Computed values

r²SCANh run on ScIn₂AlN₄ (space group Amm2, no. 38), at 10 GPa finished: calculated smallest direct gap = 2.581 eV
r²SCAN+rVV10 run on Cu₂SbTe₂ (space group P6₃/mmc, no. 194) finished: elastic constant C11 = 100 GPa, elastic constant C12 = 50.7 GPa, elastic constant C13 = 25.1 GPa, elastic constant C33 = 53.3 GPa, elastic constant C44 = 10.4 GPa
r2SCAN meta-GGA run on LiCe₂AgO₂Te₂ (space group P4̄m2, no. 115) finished: magnetization M = 0.25 μB/atom
r2SCAN meta-GGA run on ScHf₂ZrP₄ (space group P2/m, no. 10) finished: mean imaginary part of the interband dielectric function from 800 to 2500 nm = 11
r²SCAN+U run on NiU₃O₁₀ (space group P1̄, no. 2), at 300 K finished: single-grain lattice thermal conductivity κl (a axis, 100 nm grain) = 3.4 W m-1 K-1, lattice thermal conductivity κL of an individual 100 nm crystallite along the b axis = 3.9 W m-1 K-1, grain-interior phonon thermal conductivity parallel to c at 100 nm grain size = 3.1 W m-1 K-1
HSE06 + SOC run on α-Na₂PtO₃, hole carriers finished: thermoelectric power (TEP) at 300 K with doping of 1e+18 per cubic centimetre = 730 μV K⁻¹, thermoelectric power (TEP) at 300 K with doping of 1e+19 per cubic centimetre = 532 μV K⁻¹, thermoelectric power (TEP) at 300 K with doping of 1e+20 per cubic centimetre = 335 μV K⁻¹, thermoelectric power (TEP) at 300 K with doping of 1e+21 per cubic centimetre = 154 μV K⁻¹
HSE06 hybrid DFT run on BiAlF₆ (space group R3̄, no. 148), at 8 GPa finished: volume change = -23.03 %
HSE06 hybrid DFT run on TaZn7 (space group Fm-3m), +1.5% uniaxial strain along [111] finished: DOS near EF (about ±0.2 eV) = 0.177 states/eV per atom
r2SCAN meta-GGA run on Zr₂NiZn₁₆ (space group R3m, no. 160) finished: unscreened plasma frequency = 3.65 eV, rms electron group velocity at EF = 5.05 ×10⁵ m/s, ρ0λ product = 19.8 ×10⁻¹⁶ Ω m², lowest free-carrier plasma energy = 3.63 eV, max. plasma freq. = 3.65 eV, product of resistivity and electron mean free path along the most favourable axis = 19.3 ×10⁻¹⁶ Ω m²
SevenNet-l3i5 (machine-learned potential) run on Mg₂Pt (space group I4/mcm, no. 140) finished: ΔHf = -0.69 eV per atom; vs observed: formation enthalpy -195.6 kJ/mol (powder, 298 K, solution calorimetry in tin)
HSE06 hybrid DFT run on α-quartz silica (space group P3₂21, no. 154), vacancy–hydrogen defect pair (V_O–Hᵢ) (remark: v_O–H_i(+3) is lower with its parts further apart; v_O–H_i(+3) may not be converged) finished: net magnetic moment of the defect with charge +3 = 0 μB
HSE06 hybrid DFT run on M′-type samarium tantalate, hole carriers finished: thermoelectric power (TEP) at 300 K with doping of 1e+18 per cubic centimetre = 592 μV K⁻¹, thermoelectric power (TEP) at 300 K with doping of 1e+19 per cubic centimetre = 395 μV K⁻¹, thermoelectric power (TEP) at 300 K with doping of 1e+20 per cubic centimetre = 208 μV K⁻¹, thermoelectric power (TEP) at 300 K with doping of 1e+21 per cubic centimetre = 76 μV K⁻¹
r2SCAN meta-GGA run on ordered Si₀.₅Sn₀.₅ (space group P4₁22, no. 91), +3.6% shear strain between [100] and [001] finished: calculated energy gap = 0.00 eV
r2SCAN meta-GGA run on indium fluoride (space group R3̄c, no. 167) (remark: without LO-TO splitting) finished: highest optical phonon frequency at Γ = 597 cm-1
r2SCAN meta-GGA run on Nb2(PO4)3 (space group Pbcn) finished: N_4d(EF) of Nb in states/(eV·Nb atom) = 1.05, N_3p(EF) of P in states/(eV·P atom) = 0.045, N_2p(EF) of O in states/(eV·O atom) = 0.046
r²SCAN+rVV10 run on film of rutile-type RuO₂ (100) on orthorhombic TlAgTe (001) (remark: this method failed a lab check: work of separation) finished: work of separation (WoS) = 0.82 J/m^2
DFT (PBEsol) run on Ti₃Pd₄Ag (space group Pmma, no. 51) finished: DOS near EF (about ±0.4 eV) = 0.887 states/eV per atom, near-EF spin polarization = 4.21 %, largest atomic spin magnetic moment = 0.284 μB
r²SCAN+U shifted to the HSE06 gap run on Co₂FeF₆ (space group P4₂/mnm, no. 136) finished: long-wavelength refractive index = 1.55, electronic part of the relative permittivity (εel) = 2.39, index of refraction at 589 nm = 1.56, birefringence in the long-wavelength limit = 0.014, 589 nm birefringence = 0.014, Abbe value = 62
r2SCAN meta-GGA run on YIr2Ga3 (space group Cmcm) finished: electric field gradient Vzz at Y = -7.29 ×10²¹ V/m², quadrupole asymmetry parameter for yttrium = 0.62
HSE06 + SOC run on GaN/Al₀.₆₈₇₅In₀.₃₁₂₅N heterojunction, coherently strained to (101̄0)-oriented GaN finished: CBO (second layer − the first layer) = -0.186 eV, calculated band gap Eg of the first layer = 3.22 eV
r²SCAN+rVV10 run on RbTlS₃ (space group P2₁, no. 4) finished: shortest S–S bond length = 2.06 Å, nearest-neighbour bond length d(Tl–S) = 2.50 Å, nearest-neighbour bond length d(Rb–S) = 3.20 Å
HSE06 hybrid DFT run on BaMgOPo (space group P6₃mc, no. 186), +1% biaxial strain in the (0001) plane finished: atomic volume = 28.8 Å^3/atom
r²SCAN+rVV10 run on diindium pentatelluride(II) finished: shear modulus of elasticity = 11.2 GPa, elastic modulus (E) = 28.2 GPa, Poisson ratio = 0.25, density = 5.89 g/cc, incompressibility K = 18.3 GPa, universal anisotropy index (5G_V/GR + KV/KR − 6) = 0.28
r2SCAN meta-GGA run on Nb5Ge3 (space group I4/mcm) (remark: without LO-TO splitting) finished: highest optical phonon frequency at Γ = 318 cm-1
PET-OMat-S (machine-learned potential) run on Ta₆W₅Ru (space group Immm, no. 71) finished: min. optical phonon freq. at Γ (imag. as negative) = 108.5 cm-1
HSE06 with r²SCAN's spin-orbit shift run on bilayer with GaS on top of ZrSSe finished: calculated band gap Eg of the bottom layer = 1.376 eV, calculated band gap Eg of the top layer = 3.297 eV
r²SCAN+rVV10 run on Sr₁₄Sn₃P₁₂ (space group R3, no. 146) finished: shear modulus of elasticity = 28.8 GPa, elastic modulus (E) = 71.5 GPa, Poisson ratio = 0.24, density = 4.07 g/cc, incompressibility K = 45.9 GPa, universal anisotropy index (5G_V/GR + KV/KR − 6) = 0.14
HSE06 hybrid DFT run on Mg₃Al₂Se₆ (space group R3̄m, no. 166) finished: calculated energy gap = 2.18 eV
DFT (PBEsol) run on Hf2GaB2Bi (space group Imm2) finished: density = 11.47 g/cc, energy above the convex hull of competing phases = 108 meV per atom, electronic density of states at the Fermi level N(EF) = 0.26 per eV per atom
r2SCAN meta-GGA run on tetragonal strontium titanate (space group I4/mcm, no. 140), (001) surface, SrO termination above TiO₂, from the bulk band edges finished: E_vac − E_VBM = 3.77 eV; vs observed: SrTiO3 (cubic perovskite, Pm-3m): surface ionisation energy 7.5 eV ((001) face, photoelectron spectroscopy)
r²SCAN+U shifted to the HSE06 gap run on Li₂Ni₃TeO₈ (space group C2/m, no. 12) finished: principal index of refraction at λ = 589 nm with vibration direction 47° from c = 2.21, n (E ∥ b, λ = 589 nm) = 2.64, refractive index at 589 nm in a direction 12° from the a axis = 2.84
r²SCAN+D3(BJ) run on sodium peroxide (space group Cmce, no. 64), neutral fluorine in an interstitial position (Fᵢ), 32-atom cell, O-rich finished: E_f = -2.59 eV